NaMoTl2F6 (Fm-3m)
functional: r²SCAN
V/N: 15.8 Å³ per atom
experimental value: volume = 16.17 Å³/atom (diffraction)

TlCeMnS3 (Pnma)
functional: r²SCAN
V/N: 24.5 Å³ per atom

β-platinum(IV) oxide (Pnnm), uniaxial [001] strain of -1.5%
functional: PET-OMAD-S+D3(BJ) (machine-learned potential)
V/N: 10.4 Å³ per atom

Y8GeSe3S3 (R-3m)
functional: r²SCAN
V/N: 24.1 Å³ per atom

delta-molybdenum mononitride (P6_3mc), at p = 10 GPa
functional: PBEsol
V/N: 9.6 Å³ per atom
experimental value: MoN (P63mc) at ambient pressure: volume = 10.01 Å³/atom (diffraction)

Bi2O2S (Pnnm)
functional: AM05
V/N: 17.5 Å³ per atom

CaMn2Ge2 (Fmmm)
functional: HSE06
V/N: 20.3 Å³ per atom
experimental value: CaMn2Ge2 (I4/mmm): volume = 18.92 Å³/atom (diffraction)

BeCu2GeS4 (I-4)
functional: PET-OMAD-S+D3(BJ) (machine-learned potential)
V/N: 16.3 Å³ per atom

LaIr2Zn2 (I4/mmm)
functional: vdW-DF2
V/N: 20.6 Å³ per atom

ScPt6Bi2 (I4mm)
functional: r²SCAN
V/N: 19.4 Å³ per atom

ZrTiFe2 (P4/mmm)
functional: r²SCAN
V/N: 15.2 Å³ per atom

KHCl2 (R-3m)
functional: r2SCAN+rVV10
V/N: 29.7 Å³ per atom

CaHfTiPt2 (I-4m2)
functional: HSE06
V/N: 21.4 Å³ per atom

Ge3Sn8C (P3m1)
functional: r²SCAN
V/N: 28.8 Å³ per atom

SrLiP (P63/mmc)
functional: r2SCAN0
V/N: 22.1 Å³ per atom

PbCdSe2 (P3m1)
functional: rVV10
V/N: 29.6 Å³ per atom

ScSb2Se2S2Br (C2/m), uniaxial [010] strain of -1%
functional: r2SCAN+D3(BJ)
V/N: 25.0 Å³ per atom

BaSrGe3 (Cmcm)
functional: r2SCAN+D3(BJ)-ATM
V/N: 28.1 Å³ per atom

Cd3O2Cl2 (P21/c)
functional: r²SCAN
V/N: 18.5 Å³ per atom

Ag5BiSe5 (C2/m)
functional: r²SCAN
V/N: 23.4 Å³ per atom

Sc4RhAu2Zn (R-3m)
functional: r²SCAN
V/N: 18.5 Å³ per atom

tantalum arsenide (P-6m2)
functional: r²SCAN
V/N: 17.4 Å³ per atom

Pt3Pd6TlCd2 (C2/m)
functional: r²SCAN
V/N: 16.2 Å³ per atom

Hf2Zr3TaN6 (C2/m)
functional: r²SCAN
V/N: 11.6 Å³ per atom